Calculated properties

ordered Li2Se0.5S0.5 [P4/mmm, No. 123] was studied in DFT-PBEsol, where its transverse acoustic velocity v_T in polycrystalline form equals 3.562 km/s and its Debye temperature from elastic constants equals 461.6 K. Within DFT-PBEsol, Ca3PbSe4 [Pm-3m, No. 221] is found to have a transverse acoustic velocity v_T in polycrystalline form of 2.491 km/s and a Debye temperature from elastic constants of 277.0 K. Ba2SrHg3 [P-3m1, No. 164] was studied in PET-OMAD-S (machine-learned potential), where its transverse acoustic velocity v_T in polycrystalline form equals 1.354 km/s and its Debye temperature from elastic constants equals 140.0 K. Within EAM (force field), L1₂-ordered AgPd3 is found to have a transverse acoustic velocity v_T in polycrystalline form of 1.917 km/s and a Debye temperature from elastic constants of 260.5 K. ordered HgTe0.5S0.5 [P-4m2, No. 115] was studied in DFT-PBEsol, where its transverse acoustic velocity v_T in polycrystalline form equals 1.227 km/s and its Debye temperature from elastic constants equals 133.1 K. α-GeTe (-1% (0001) biaxial strain) was studied in DFT-PBEsol, where its transverse acoustic velocity v_T in polycrystalline form equals 2.332 km/s and its Debye temperature from elastic constants equals 258.8 K. As measured, unstrained GeTe (R3m) has a Debye temperature of 166 K (calorimetric, from liquid-helium-range heat capacity). As measured, unstrained GeTe (rhombohedral, R3m) has a transverse speed of sound of 1.959 km/s (ceramic, 300 K, ultrasonic flaw detector). orthorhombic CaBr2 was studied in DFT-PBEsol, where its transverse acoustic velocity v_T in polycrystalline form equals 1.717 km/s and its Debye temperature from elastic constants equals 179.9 K. Si2As2O [Cmc2_1, No. 36] was studied in DFT-PBE, where its transverse acoustic velocity v_T in polycrystalline form equals 2.869 km/s and its Debye temperature from elastic constants equals 340.3 K. LaPd [Cmcm, No. 63] was studied in DFT-PBEsol, where its transverse acoustic velocity v_T in polycrystalline form equals 1.536 km/s and its Debye temperature from elastic constants equals 177.7 K. CuAu-ordered In0.5Ga0.5P [P-4m2, No. 115] was studied in DFT-PBEsol, where its transverse acoustic velocity v_T in polycrystalline form equals 2.992 km/s and its Debye temperature from elastic constants equals 350.5 K. Within PET-OMAD-S (machine-learned potential), BeZnSe2 [P-4m2, No. 115] is found to have a transverse acoustic velocity v_T in polycrystalline form of 2.781 km/s and a Debye temperature from elastic constants of 342.1 K. Within DFT-PBEsol, Al3BN2P2 [P-4m2] (+0.8% uniaxial strain along [001]) is found to have a transverse acoustic velocity v_T in polycrystalline form of 5.638 km/s and a Debye temperature from elastic constants of 794.4 K. ordered Sr0.25Ca0.75O [Pm-3m, No. 221] was studied in PET-OMAD-S (machine-learned potential), where its transverse acoustic velocity v_T in polycrystalline form equals 4.272 km/s and its Debye temperature from elastic constants equals 578.1 K. Within PET-OMAD-S (machine-learned potential), IrRh3Al4 [Im-3m, No. 229] is found to have a transverse acoustic velocity v_T in polycrystalline form of 3.284 km/s and a Debye temperature from elastic constants of 461.4 K. Ca4SeO3 [Pm-3m, No. 221] was studied in DFT-PBEsol, where its transverse acoustic velocity v_T in polycrystalline form equals 4.072 km/s and its Debye temperature from elastic constants equals 519.9 K. Within DFT-PBE, Y2LuB6 [R-3m, No. 166] is found to have a transverse acoustic velocity v_T in polycrystalline form of 4.937 km/s and a Debye temperature from elastic constants of 709.0 K.